Compound	Space group	System	Method	Volume [Å^3/atom]	lab value
rubidium manganese iron chloride RbMnFe2Cl8	No. 12	-	r²SCAN+U+rVV10	27	-
magnesium mercury selenide MgHg4Se5	No. 119	-	PET-MAD-S 1.6 (machine-learned potential)	29	-
TiPtNiAl intermetallic	No. 216	-	hybrid DFT (HSE06)	14	-
GeS3	No. 5	-	r²SCAN+rVV10	24	-
Co1.5Rh0.5MnGe	No. 225	randomly mixed alloy	DFT (r2SCAN)	12	-
mercury bismuth phosphide Hg3Bi2P4	No. 22	-	r²SCAN+rVV10	26	-
TlSnAsTe3	No. 11	-	r²SCAN+rVV10	33	-
Zr3NbZn4	P4/mmm	-	DFT (r2SCAN)	18	-
Zr2Ga intermetallic	No. 140	-	PET-OMat (a learned potential that was trained on PBE), at its own relaxed structure and not DFT's	20	volume 20.39 Å³/atom (diffraction)
Ba5MgAu2 intermetallic	No. 140	-	DFT (r2SCAN)	43	-
nickel vanadium sulfide Ni2VS3	No. 11	-	r²SCAN+rVV10	16	-
magnesium hafnium tin iodide Mg3HfSn4I18	No. 5	-	hybrid DFT (HSE06)	45	-